Calculated properties

[DFT (r2SCAN)] ordered Mg0.25Cd0.25Zn0.5Se (space group I-42m): V/N = 25.1 Å^3/atom
[DFT (r2SCAN)] ZnxPt1−xO (x = 0.625) (space group P63mc), random alloy (remark: The cell didn't keep the structure that is given, since its atoms moved up to 1.5 Å from their sites, the atoms of one kind of site moved 0.52 Å together and it was strained by 6%, so its values are those of a distorted form): V/N = 12.2 Å^3/atom
[DFT (r2SCAN)] L12 FeNi3 (space group Pm-3m): V/N = 10.8 Å^3/atom [measured: volume 11.14 Å³/atom (diffraction)]
[BEEF-vdW] Ca2Rh (space group I4/mcm): V/N = 26.6 Å^3/atom
[PET-OMat-S (machine-learned potential)] W2MoGeC4 (space group P3m1), +0.5% biaxial strain in the (11-20) plane: V/N = 12.8 Å^3/atom
[DFT (r2SCAN)] Ag3InGa9 (space group C2/m): V/N = 19.3 Å^3/atom
[r2SCAN+rVV10] alpha-CaB4O7: V/N = 9.7 Å^3/atom
[CHGNet 0.3.0 (machine-learned potential)] wurtzite CdTe (space group P63mc), +1% strain applied along the [0001] axis: V/N = 36.6 Å^3/atom [measured: unstrained CdTe (F-43m): volume 34.01 Å³/atom (diffraction)]
[DFT (r2SCAN)] ordered W0.1Mo0.9 (space group P4/mmm): V/N = 15.7 Å^3/atom
[r2SCAN+rVV10] Tl2AgICl6 (space group C2/m): V/N = 30.8 Å^3/atom
[r2SCAN+rVV10] Ba2PmPaAs4 (space group P2/m): V/N = 30.3 Å^3/atom
[MACE-MPA-0 (machine-learned potential)] MoRuGe (space group P-6m2): V/N = 14.7 Å^3/atom